Within r2SCAN, CaY2Ir2 (space group P4/mbm, No. 127) is found to have a volume per atom of 22.8 Å^3/atom.
Tl3NbS4 (space group I-43m, No. 217) was studied in r2SCAN+rVV10, where its volume per atom equals 27.8 Å^3/atom.
Within r2SCAN, Y2Ir4CuGe3 (space group P-4m2, No. 115) is found to have a volume per atom of 17.4 Å^3/atom.
Within r2SCAN+rVV10, Ba2Pd2SbAs (space group P-6m2, No. 187) is found to have a volume per atom of 27.8 Å^3/atom.
O (space group R-3m) (at 1.5 GPa) was studied in optB88-vdW, where its volume per atom equals 13.1 Å^3/atom.
Within PET-OMAD-S (machine-learned potential), cesium silicofluoride (space group Fm-3m, No. 225) is found to have a volume per atom of 19.2 Å^3/atom. Measurements on Cs2SiF6 (Fm-3m) find a volume of 19.52 Å³/atom (diffraction).
Within r2SCAN, Mn3Pd12Sb (space group P4/mmm, No. 123) is found to have a volume per atom of 15.2 Å^3/atom.
InGa2 (space group Cmmm, No. 65) was studied in r2SCAN, where its volume per atom equals 20.9 Å^3/atom.